Computed values

With PBE, we obtain for cubic Tm<sub>3</sub>GeO (space group No. 221) (remark: 4f moments left out) a net magnetization of 0.0 μ_B/atom.
Calculations on tetragonal WTaN (space group No. 129) with LDA yield a formation energy of -1.0 eV per atom.
With LDA, we obtain for tetragonal InScN<sub>2</sub> (space group No. 115) (-1% biaxial strain in the (001) plane) an E<sub>strain</sub> of 1.281 meV atom⁻¹ and an average in-plane stress (tensile positive) of -1.431 GPa.
With r2SCAN, we obtain for orthorhombic CoLuGeSi (space group No. 63) a net magnetization of 0.0 μ_B/atom.
With r2SCAN with the coupling to phonons, we obtain for Rh2BiAs (space group Pmn21) a r2SCAN Sommerfeld coefficient of 6.44 mJ/(mol K²).
In the lab, Ba(N3)2 (P21/m) shows a formation enthalpy of -22 kJ/mol, or -0.0326 eV/atom. With HSE06, we obtain for Ba(N3)2 (space group C2/m) a formation energy of -0.1 eV per atom.
With r2SCAN+rVV10, we obtain for triclinic Al<sub>2</sub>BaTeI<sub>6</sub> (space group No. 1) a pressure derivative of the average refractive index (dn/dP) of 118.43 10⁻³ per GPa, a stress-optical constant C<sub>max</sub> of 51.12 per TPa, a max. AOFM for longitudinal acoustic waves of 410.3 10⁻¹⁵ s³/kg and a largest Brillouin scattering figure of merit n⁷p²/ρv of 1302.8 10⁻⁹ m² s/kg.
With r2SCAN+rVV10, we obtain for Cs2Cl3 (space group P42/mnm) a D<sub>calc</sub> of 3.12 g/cm3, a decomposition energy ΔE<sub>d</sub> (compound minus competing phases) of 105 meV atom⁻¹, a cohesive energy (E<sub>coh</sub>) of 2.93 eV per atom and a N(E<sub>F</sub>) of 0.09 per eV per atom.
As measured, GaAs (F-43m) has a density of 5.34 g/cm³ (single crystal) and a = 5.653 Å (300 K). Calculations on zinc-blende GaAs with PBEsol yield a D<sub>calc</sub> of 5.294 g/cm3, a mean nearest-neighbour distance of 2.451 Å, an a-axis lattice constant of 5.662 Å and an avg. NN distance at the As site (4 neighbors) of 2.451 Å.
Calculations on monoclinic GaLu<sub>3</sub>O<sub>6</sub> (space group No. 14) with HSE06 yield a computed E<sub>gap</sub> of 6.1 eV.
With r2SCAN+rVV10, we obtain for tetragonal TlBiAs<sub>2</sub>O<sub>8</sub> (space group No. 119) a formation energy of -1.3 eV per atom.
Experiment gives YSi2 (P6/mmm) a volume of 17.71 Å³/atom (diffraction). With PET-OMat-S (machine-learned potential), we obtain for hexagonal YSi<sub>2</sub> a cell volume per atom of 19 A^3/atom.